According to r²SCAN, Ba2CaSi4B2O14 (I-42m) has a vibrational entropy (50 K) of 30 J/(mol K), a vibrational entropy (100 K) of 99 J/(mol K), a vibrational entropy (200 K) of 242 J/(mol K), a vibrational entropy (298 K) of 368 J/(mol K), a vibrational entropy (600 K) of 667 J/(mol K) and a vibrational entropy (1000 K) of 932 J/(mol K).
At the r²SCAN level, Y3MgO (Pm-3m) shows a vibrational entropy (50 K) of 14.0 J/(mol K), a vibrational entropy (100 K) of 49.5 J/(mol K), a vibrational entropy (200 K) of 113.0 J/(mol K), a vibrational entropy (298 K) of 157.0 J/(mol K), a vibrational entropy (600 K) of 241.0 J/(mol K) and a vibrational entropy (1000 K) of 303.5 J/(mol K).
At the r²SCAN+rVV10 level, HgZnTe2 (R3m) shows a vibrational entropy (50 K) of 46.4 J/(mol K), a vibrational entropy (100 K) of 92.8 J/(mol K), a vibrational entropy (200 K) of 154.4 J/(mol K), a vibrational entropy (298 K) of 192.4 J/(mol K), a vibrational entropy (600 K) of 261.2 J/(mol K) and a vibrational entropy (1000 K) of 312.0 J/(mol K).
At the r²SCAN level, BaSi(PO4)2 (C2/m) shows a vibrational entropy (50 K) of 13 J/(mol K), a vibrational entropy (100 K) of 44 J/(mol K), a vibrational entropy (200 K) of 114 J/(mol K), a vibrational entropy (298 K) of 179 J/(mol K), a vibrational entropy (600 K) of 334 J/(mol K) and a vibrational entropy (1000 K) of 472 J/(mol K).
At the r²SCAN level, CoPS (Pbca) shows a vibrational entropy (50 K) of 0.9 J/(mol K), a vibrational entropy (100 K) of 7.5 J/(mol K), a vibrational entropy (200 K) of 30.9 J/(mol K), a vibrational entropy (298 K) of 52.8 J/(mol K), a vibrational entropy (600 K) of 99.6 J/(mol K) and a vibrational entropy (1000 K) of 136.5 J/(mol K).
In the lab, LaCl3 (P63/m) shows a standard entropy of 137.6 J/(mol K) (298.15 K, calorimetric value). At the r²SCAN+rVV10 level, hexagonal LaCl3 shows a vibrational entropy (50 K) of 13.6 J/(mol K), a vibrational entropy (100 K) of 46.0 J/(mol K), a vibrational entropy (200 K) of 100.4 J/(mol K), a vibrational entropy (298 K) of 137.2 J/(mol K), a vibrational entropy (600 K) of 204.8 J/(mol K) and a vibrational entropy (1000 K) of 255.6 J/(mol K).
According to r²SCAN, LiAg3Ru2O6 (C2/m) has a vibrational entropy (50 K) of 25 J/(mol K), a vibrational entropy (100 K) of 79 J/(mol K), a vibrational entropy (200 K) of 184 J/(mol K), a vibrational entropy (298 K) of 270 J/(mol K), a vibrational entropy (600 K) of 454 J/(mol K) and a vibrational entropy (1000 K) of 601 J/(mol K).
At the r²SCAN level, Mg3TeO6 (R-3) shows a vibrational entropy (50 K) of 4 J/(mol K), a vibrational entropy (100 K) of 25 J/(mol K), a vibrational entropy (200 K) of 90 J/(mol K), a vibrational entropy (298 K) of 153 J/(mol K), a vibrational entropy (600 K) of 299 J/(mol K) and a vibrational entropy (1000 K) of 419 J/(mol K).
According to r²SCAN+rVV10, MgGaAlTe3Se (P1) has a vibrational entropy (50 K) of 43.4 J/(mol K), a vibrational entropy (100 K) of 105.7 J/(mol K), a vibrational entropy (200 K) of 198.8 J/(mol K), a vibrational entropy (298 K) of 262.5 J/(mol K), a vibrational entropy (600 K) of 380.1 J/(mol K) and a vibrational entropy (1000 K) of 468.3 J/(mol K).
At the r²SCAN level, CuAuGa4 (P4/mmm) shows a vibrational entropy (50 K) of 33.0 J/(mol K), a vibrational entropy (100 K) of 91.2 J/(mol K), a vibrational entropy (200 K) of 177.6 J/(mol K), a vibrational entropy (298 K) of 234.0 J/(mol K), a vibrational entropy (600 K) of 336.6 J/(mol K) and a vibrational entropy (1000 K) of 412.8 J/(mol K).
At the r²SCAN level, Li3SbO4 (P2/c) shows a vibrational entropy (50 K) of 4.0 J/(mol K), a vibrational entropy (100 K) of 21.6 J/(mol K), a vibrational entropy (200 K) of 75.2 J/(mol K), a vibrational entropy (298 K) of 128.0 J/(mol K), a vibrational entropy (600 K) of 246.4 J/(mol K) and a vibrational entropy (1000 K) of 343.2 J/(mol K).
According to r²SCAN+U, NiTe6O13 (R-3) has a vibrational entropy (50 K) of 44 J/(mol K), a vibrational entropy (100 K) of 134 J/(mol K), a vibrational entropy (200 K) of 314 J/(mol K), a vibrational entropy (298 K) of 458 J/(mol K), a vibrational entropy (600 K) of 762 J/(mol K) and a vibrational entropy (1000 K) of 1006 J/(mol K).
According to r²SCAN+U, FeSiP3O11 (R-3c) has a vibrational entropy (50 K) of 13 J/(mol K), a vibrational entropy (100 K) of 53 J/(mol K), a vibrational entropy (200 K) of 146 J/(mol K), a vibrational entropy (298 K) of 230 J/(mol K), a vibrational entropy (600 K) of 435 J/(mol K) and a vibrational entropy (1000 K) of 616 J/(mol K).
According to r²SCAN, delta-Y2Si2O7 (Pnma) has a vibrational entropy (50 K) of 9 J/(mol K), a vibrational entropy (100 K) of 40 J/(mol K), a vibrational entropy (200 K) of 116 J/(mol K), a vibrational entropy (298 K) of 183 J/(mol K), a vibrational entropy (600 K) of 334 J/(mol K) and a vibrational entropy (1000 K) of 464 J/(mol K).
According to r²SCAN, Hf5Ge3 (P63/mcm) has a vibrational entropy (50 K) of 29.6 J/(mol K), a vibrational entropy (100 K) of 101.6 J/(mol K), a vibrational entropy (200 K) of 213.6 J/(mol K), a vibrational entropy (298 K) of 288.0 J/(mol K), a vibrational entropy (600 K) of 424.0 J/(mol K) and a vibrational entropy (1000 K) of 524.8 J/(mol K).
Experimentally, NaAlSi3O8 (P-1) has a standard entropy of 207.4 J/(mol K) (low albite, 298.15 K). At the r²SCAN level, albite (NaAlSi3O8) shows a vibrational entropy (50 K) of 16 J/(mol K), a vibrational entropy (100 K) of 53 J/(mol K), a vibrational entropy (200 K) of 135 J/(mol K), a vibrational entropy (298 K) of 207 J/(mol K), a vibrational entropy (600 K) of 377 J/(mol K) and a vibrational entropy (1000 K) of 525 J/(mol K).